WC gives Pb in Im-3m a calculated band gap of 0.00 eV. Experiment gives Pb (Fm-3m) a band gap of 0 eV (a metal, no gap). r2SCAN gives GaPO4 in C222_1 a distance to the next valence band of 0.00 eV.